DFT results

BaZnO2 in I-42d
functional: evGW0
calculated energy band gap: 4.69 eV

CsRbSn2 in C2/c
functional: r²SCAN
net spin moment: 0.00 μB per atom

Sr2MgUO6 in I4/m
functional: HSE06
calculated direct gap Eg^dir: 4.06 eV

CoNi2Ge3 in P63/mmc
functional: r²SCAN
calculated density: 8.00 g/cm³
atomization energy per atom: 4.43 eV atom⁻¹
DOS at EF: 0.51 per eV per atom

Ga-doped Ge (10^20.6 cm⁻³) grown at 700 °C
functional: r2SCAN
remark: in holes, at the solubility limit
base-10 logarithm of the doping limit per cm³: 20.82

VWN2 in Imm2
functional: PBEsol
room-temperature resistivity: 13.1 uOhm cm

rock-salt BaS in Fm-3m
functional: GW (G0W0 from PBE)
calculated energy band gap: 3.41 eV
measured: band gap 3.81 eV (an indirect gap, at an unstated temperature)

dihafnium silicide (Hf2Si) in I4/mcm
functional: r²SCAN
N(E) within ~0.2 eV of EF: 0.342 states/eV per atom
direction-averaged Drude plasma frequency: 3.553 eV
unscreened plasma energy in the basal plane: 2.778 eV
Drude ħω_p (c-axis component): 4.737 eV
directionally averaged resistivity–mean free path product: 20.79 10⁻¹⁶ Ω m²
(ρλ)_ab: 31.57 10⁻¹⁶ Ω m²

TaMoTe4 in Pm
functional: r2SCAN+rVV10
net spin moment: 0.00 μB per atom

cupric chromate (CuCrO4) in P6422
functional: r²SCAN
calculated direct gap Eg^dir: 1.32 eV

Ba5Ta4O15 in P-3m1
functional: r2SCANh
calculated direct gap Eg^dir: 4.47 eV
calculated Eg^SOC: 4.34 eV
calculated density: 7.99 g/cm³
energy relative to competing phases: -41 meV/atom
measured: band gap 3.9 eV (layered perovskite type, powder)

Sr3CaPt in Pm-3m
functional: r2SCAN, from the optical spectrum
Drude plasma energy ħω_p: 2.97 eV